DFT results

- PdAs3 [Im-3]: r²SCAN orbital-resolved DOS at EF for Pd 4d (eV⁻¹ per Pd atom) 0.59, orbital-resolved DOS at EF for As 4s (eV⁻¹ per As atom) 0.10, orbital-resolved DOS at EF for As 4p (eV⁻¹ per As atom) 0.41
- Cu3PdBr8 [C2/m]: r²SCAN+U+rVV10 Weiss temperature θW -100 K
- Rb₆NpO₆ [#148]: r²SCAN energy separation to the next valence band of the same spin 0.88 eV, energy separation between the spin-up and spin-down valence-band maxima 0.83 eV
- KMnPuCl6 [P-31c]: HSE magnitude of the largest Pu magnetic moment within atomic spheres 4.71 μB, magnitude of the largest Mn magnetic moment within atomic spheres 4.50 μB
- Li₂PdBr₆ [#162]: LDA lowest q = 0 optical phonon frequency ν_opt (minus sign if imaginary) 44.32 1/cm
- Hf₂V₃Cu [#166]: revTPSS theoretical band gap Eg 0.00 eV
- Ti₈Co₇Ir [#139], pressure: 4 GPa: r²SCAN net magnetization 0.44 Bohr magnetons per atom
- KB3SeO7 [P21/c]: r²SCAN shifted to the HSE06 gap long-wavelength refractive index 1.56, high-frequency relative permittivity 2.44, refractive index at 589 nm 1.58, birefringence in the long-wavelength limit 0.086, Δn(589 nm) 0.092, V-number 51
- TiW [P21/m]: r²SCAN stiffness coefficient c11 275 GPa, stiffness coefficient c12 138 GPa, stiffness coefficient c13 160 GPa, stiffness coefficient c22 273 GPa, stiffness coefficient c33 262 GPa
- Cd4ZnSe5 [R3m], Dy on Cd's site, site 3a at 0 0 0: r²SCAN+rVV10 with HSE06 band edges (remark: 4f levels left out) (0/+1) level relative to the valence band maximum 1.55 eV, donor ionization energy (0/+1) 0.02 eV
- CsHBrF [Pm]: r²SCAN+rVV10 magnitude of e²qQ/h at the H site 0.181 MHz, highest zero-field quadrupole resonance frequency of the H nuclei 0.136 MHz, principal EFG component Vzz at the Br site 11.3 ×10²¹ V/m², bromine electric field gradient (EFG) asymmetry parameter 0.00, magnitude of e²qQ/h at the Br site 84.3 MHz, highest zero-field quadrupole resonance frequency of the Br nuclei 42.1 MHz
- ScGa₂Cl₅ [#15]: HSE theoretical direct gap Eg^dir 3.34 eV, theoretical Eg (with SOC) 3.30 eV
- ZnS [Pnma]: rev-vdW-DF2 net magnetization 0.00 Bohr magnetons per atom
- film of CrSb(0001) on Ir(111): r²SCAN+rVV10 W_sep 3.55 J m⁻², shortest distance across the interface 2.43 Å, CPD -2.14 eV
- zinc-blende ZnSe [#216], Se vacancy complexed with In on the Zn site (VSe–InZn): HSE (+1/+3) level relative to the valence band maximum 0.30 eV, (+1/+3) level's depth below the conduction band minimum 2.11 eV, (−1/+1) level relative to the valence band maximum 2.04 eV, (−1/+1) level's depth below the conduction band minimum 0.38 eV
- (O₂)NbF₆ [#71], (114) slab: r²SCAN+rVV10 (remark: perhaps lowered by a distortion) surface energy σ 0.09 J m⁻²
- CdCl2-type NiCl2 [R-3m]: HSE theoretical band gap Eg 4.26 eV [measured: band gap = 4.7 eV (single crystal, 100 K, photoconductivity)]
- ErSCl [#59]: r²SCAN+rVV10 average volume of erbium atoms by Bader partitioning 14.6 Å³, average volume of sulfur atoms by Bader partitioning 30.1 Å³, average volume of chlorine atoms by Bader partitioning 32.2 Å³
- RhPtAl2 [P4/mmm]: HSE03 theoretical band gap Eg 0.00 eV
- α-niobium(IV) oxide, holes: r²SCAN+SOC (remark: The undoped crystal's own electrons and holes change the coefficient by 10 μV/K or more up to 10¹⁹ per cm³ at 600 K and up to 10²⁰ at 900 K, and the second set's often at heavier doping and lower temperature too. Those values, of which some even have their sign reversed, hang on the gap, and on giving electrons and holes the same relaxation time. r2SCAN usually makes a gap too narrow. HSE06 gives these bands a gap of 1.49 eV; The holes are so heavy that they may hop rather than move in bands, which the calculation assumes) Seebeck coefficient α for a doping density of 1e+18/cm³ at 600 K -97 μV/K, Seebeck coefficient α for a doping density of 1e+19/cm³ at 600 K 560 μV/K, Seebeck coefficient α for a doping density of 1e+20/cm³ at 600 K 436 μV/K, Seebeck coefficient α for a doping density of 1e+21/cm³ at 600 K 244 μV/K
- Nd12Re5C15 [P-62m]: r²SCAN real permittivity ε′ at 633 nm 8.4, imaginary part of the dielectric function at 633 nm 15
- NaAlSe₂ [#140]: r²SCAN centroid of the Na-projected phonon DOS 101 1/cm, centroid of the Al-projected phonon DOS 310 1/cm, centroid of the Se-projected phonon DOS 136 1/cm
- Sr₄Ru₂O₉ [#150]: r²SCAN and HSE06 maximum thickness-shear electromechanical coupling coefficient k² 0.0 %, thin-film piezo coefficient e31f (max.) 0.08 C m⁻², maximum energy harvesting figure of merit 0.05 GPa
- Rb₆I₅Br [#12]: r²SCAN shifted to the HSE06 gap+SOC long-wavelength refractive index 1.69, high-frequency relative permittivity 2.84, refractive index at 589 nm 1.72, birefringence in the long-wavelength limit 0.000, Δn(589 nm) 0.000, V-number 28